Fe₅ZnAl₂ [I4/mmm]; r²SCAN; Im ε_inter at ħω = 3 eV: 12; Im ε_inter at ħω = 5 eV: 6.0
ScAgGa [P-6m2]; HSE; V/N: 18.7 Å³/atom
V₃B₈ [Fmmm], spin-orbit: if heavy; isotropic Eliashberg theory in r2SCAN; T_c (isotropic Migdal–Eliashberg): 0.2 K
SnSb₄Te₇ [P2₁/m]; r2SCAN+rVV10; hull distance: 35 meV/atom; E_coh: 2.80 eV atom⁻¹; mass density: 6.09 g/cm³; formation energy E_f calculated with spin–orbit coupling (SOC): -0.114 eV atom⁻¹; vs expt.: SnSb4Te7 (P-3m1): formation enthalpy = -202.4 kJ/mol (powder, 298 K, EMF of concentration cells)